HSE06 run on monoclinic CuTa2S6 [C2/m, #12] finished: calculated E_g = 0.3 eV
r²SCAN run on Sr2RhO4 [I4/mmm] finished: calculated E_g = 0.0 eV
HSE06 run on hexagonal PtNi7 [P-6m2, #187] (remark: doubtful: the cell isn't fully relaxed) finished: calculated E_g = 0.0 eV
HSE06 run on tetragonal Ba3Lu2Se6 [I4/mmm, #139] finished: calculated E_g = 2.0 eV
HSE06 run on K2Mn3V2O8(CO3) [P63/m] finished: calculated E_g = 3.3 eV
r²SCANh run on tetragonal LiOH [P4/nmm, #129] finished: calculated E_g = 5.8 eV
HSE06 run on CuZn3O(PO4)2 [C2/m] finished: calculated E_g = 3.5 eV
HSE06 run on monoclinic K2LiLaBr6 [P2_1/c, #14] finished: calculated E_g = 5.7 eV
HISS run on chalcopyrite AgGaSe2 [I-42d, #122] finished: calculated E_g = 1.8 eV [experiment: band gap = 1.79 eV (single crystal, 80 K, optical absorption edge)]
HISS run on Rb2AgCl7 [C2/m], (100) surface, 10.0 Å film finished: calculated E_g = 2.3 eV
HSE06 run on chalcopyrite AgAlS2 finished: calculated E_g = 3.2 eV [experiment: band gap = 3.13 eV (single crystal, room-temperature gap)]
SCAN+rVV10 run on orthorhombic AlNbO4 [Cmmm, #65], uniaxial strain ε = -1.5% along [100] finished: calculated E_g = 1.9 eV